Computed values

Compound  Symmetry  System  Functional  Remark  Result  expt.
NaCaNi2F7  Imma  -  r2SCAN+U  -  volumetric mass density 3.85 g/cc; formation energy with respect to competing phases 13 meV per atom  -
Al2O3: α-Al2O3 with 2 N added and 1 O removed, in charge state −2, structure b51ce0  -  -  Ours   (PBEsol)  -  E − E_start 0.03 eV  -
anorpiment (As2S3)  P-1  -  r2SCAN+D4  -  magnetic moment per atom 0.00 μB per atom  -
Zr₂CSe₂  P-3m1, no. 164  -  HSE06  -  computed band gap 0.00 eV  -
CrTeBr  Pmmn  -  r2SCAN+rVV10  -  ΔEf -0.71 eV per atom  -
Ti2CH  R-3m  -  r2SCAN  -  atomic volume 9.9 A^3/atom  -
chalcopyrite copper iron sulfide  -  transition: Néel  r2SCAN fit to orders  -  T_N^MF (total-energy mapping) 1463 K; Curie-Weiss temperature from energy mapping -1741 K  -
rosiaite-type lead metaantimonate  -  at 3 GPa  HSE06  -  computed band gap 3.07 eV  PbSb2O6 (P-31m): optical gap 3.54 eV (taking the edge as indirect, at an unstated temperature, by diffuse reflectance, on a powder)
LaAcAg₂As₄  Cmm2, no. 35  -  r2SCAN+rVV10  -  volumetric mass density 7.79 g/cc; formation energy with respect to competing phases -1 meV per atom; cohesive energy (E_coh) 4.29 eV per atom; density of states at the Fermi level 0.15 per eV per atom  -
Zr₆CoAl₂  P-62m, no. 189  -  r2SCAN  the magnetic order is undecided  maximum atomic magnetic moment μ_max 0.11 μB; saturation magnetic polarisation Js 0.08 T; Fermi-level spin polarization magnitude 12 %; E(lowest non-FM order) − E(FM) 2 meV per magnetic atom  -
In2Si2O7  C2/m  -  PBEsol  -  computed band gap 2.85 eV  -
stannous bromide  I4₁/amd, no. 141  -  r2SCAN+rVV10  -  volumetric mass density 4.45 g/cc; formation energy with respect to competing phases 68 meV per atom; cohesive energy (E_coh) 2.91 eV per atom  SnBr2 (Pnma): density 4.923 g/cm³, cohesive energy 2.71 eV per atom (heats of formation)